Computed values

Crystal, Space group, Functional, Result, lab value
pyrochlore Ca₂Sb₂O₇, -, HSE06, "calculated direct gap Eg^dir 1.44 eV; calculated Eg^SOC 1.44 eV; calculated direct gap Eg,dir with spin-orbit coupling included 1.44 eV", Ca2Sb2O7 (Imma): band gap 4.02 eV
Ga4GeSb2Se, I-4, HSE06, calculated direct gap Eg^dir 0.89 eV, -
CaAl4Se7, Pmn21, r2SCAN+rVV10, calculated direct gap Eg^dir 3.09 eV, -
vacancy-ordered double perovskite Rb2TeBr6, Fm-3m, "r2SCAN, corrected for spin-orbit coupling", calculated direct gap Eg^dir 2.30 eV, -
Na₂CaUS₄, "I4̄m2, No. 119", HSE06, calculated direct gap Eg^dir 2.71 eV, -
Fr₂MnF₄, "I4/mmm, No. 139", r2SCAN+U, calculated direct gap Eg^dir 3.75 eV; calculated Eg^SOC 3.68 eV, -
CsPaH₂Cl₈, "P1̄, No. 2", HSE06, "calculated direct gap Eg^dir 4.26 eV; calculated Eg^SOC 4.08 eV; calculated direct gap Eg,dir with spin-orbit coupling included 4.08 eV", -
C20H20AgF6N4P, I-4, HSE06, calculated direct gap Eg^dir 4.08 eV; calculated Eg^SOC 4.05 eV, -
SnO₂, "P3₂21, No. 154", HSE06, calculated direct gap Eg^dir 3.48 eV, "SnO2 (P42/mnm): band gap 3.6 eV (300 K, optical)"
wurtzite LaN, -, HSE06, calculated direct gap Eg^dir 2.43 eV; calculated Eg^SOC 2.14 eV, -
Ce₂PdS₄, "Fdd2, No. 43", HSE06, calculated direct gap Eg^dir 0.38 eV, -
NpI₂Br, "C2/m, No. 12", r2SCAN+rVV10, calculated direct gap Eg^dir 1.61 eV; calculated Eg^SOC 1.20 eV, -